Computed values

| crystal | symmetry | case | functional | remark | result | lab value |
|---|---|---|---|---|---|---|
| orthorhombic Zn(OH)2·H2O | Pna21 | - | r2SCAN+rVV10 | - | enthalpy of formation -1.19 eV per atom | - |
| tetragonal Sr2Ag3Si5 | P-4m2 | - | PBE | - | computed electronic band gap 0.00 eV | - |
| rhombohedral KInBr2 | R-3m | - | HSE06 | - | computed electronic band gap 3.46 eV | - |
| tetragonal Na2TcF6 | P42/mnm | - | r2SCAN | - | maximum local magnetic moment 1.74 Bohr magnetons; J_s 0.28 T; energy of the lowest non-ferromagnetic order relative to the ferromagnetic state 0.0 meV per magnetic atom | - |
| Ge3AsTe2 | R-3m | - | r2SCAN+rVV10 | - | average volume per atom 26.1 A^3/atom | - |
| tetragonal LuThBi | P4/nmm | - | r2SCAN+rVV10 | - | density 11.54 g/cc; atomization energy per atom 5.03 eV per atom; Fermi-level density of states 0.701 per eV per atom | - |
| cubic ZnSe | Fm-3m | - | PW91 | - | average volume per atom 19.2 A^3/atom | ZnSe (F-43m): volume 22.55 Å³/atom (diffraction) |
| trigonal Cr2UO6 | P-31m | - | r2SCAN | - | density 7.29 g/cc; formation energy ΔE_cp relative to the most competing phases -24 meV per atom; atomization energy per atom 6.09 eV per atom | Cr2UO6 (phase not stated): density 7.31 g/cm³ (calculated from X-ray cell, powder X-ray diffraction) |
| K2BaNb2O7 | I4/mmm | - | r2SCAN | - | enthalpy of formation -2.88 eV per atom | - |
| orthorhombic LiZnGa | Imm2 | - | PBEsol | - | density 5.40 g/cc; Fermi-level density of states 0.26 per eV per atom | - |
| cation-first Ga3InP3As-on-GaAs heterojunction at a strain of −0.4% | - | - | VASP (PBE) | positive if it keeps its carrier in the second material | valence band discontinuity 0.276 eV; offset between the conduction band minima 0.162 eV | - |
| LuOF | P21/c | - | HSE06 | - | computed electronic band gap 6.44 eV | - |
| monoclinic Na3Sc7S12 | C2/m | - | a fit to the RPA's screening (on r2SCAN's bands) | - | reciprocal screening length 1.27 Å⁻¹ | - |
| chalcopyrite GaP0.5As0.5 | - | - | LDA | - | average volume per atom 20.7 A^3/atom | - |
| cubic ScVO4 | P-43m | - | r2SCAN | - | density 3.40 g/cc; formation energy ΔE_cp relative to the most competing phases 178 meV per atom; atomization energy per atom 6.30 eV per atom | ScVO4 (I41/amd): density 3600 kg/m³ |
| antifluorite Na2Se | - | under uniaxial strain of -1.5% in the [001] direction | PBEsol | - | elastic strain energy 0.781 meV per atom; tension-positive uniaxial stress -0.583 GPa | - |
| CaU2WO10 | P1 | - | r2SCAN | - | computed electronic band gap 2.21 eV | - |
| Sn2GeSe6 | C2/m | sheet, 3 layers | PET-OMAD-S+D3(BJ) (machine-learned potential) | - | cleaving energy 0.63 J/m² | - |
| tetragonal BaCdAsF | P4/nmm | - | HSE06 | - | enthalpy of formation -2.00 eV per atom | - |
| Sr in GaN | - | - | VASP (PBE+U) | - | defect level above the VBM 0.9905 eV; emitted photon energy hν 1.82 eV; electron radiative capture coefficient 0.101 10⁻¹³ cm³/s | - |
| Sr2CaMoO6 | P21/c | - | HSE06 | - | computed E_g (direct) 3.83 eV | optical gap 2.7 eV (at room temperature, from the onset of optical absorption) |
| rhombohedral LiRhO2 | R-3m | - | PBE | - | lowest optical-branch frequency at the BZ center (negative for an imaginary mode) -181.9 cm⁻¹ | - |
| orthorhombic Sc2InYN4 | Cmmm | - | r2SCAN | - | average volume per atom 12.6 A^3/atom | - |
| post-aragonite BaCO3 | - | - | r2SCAN+rVV10 | - | shear elastic modulus 33 GPa; Young's modulus E 86 GPa | - |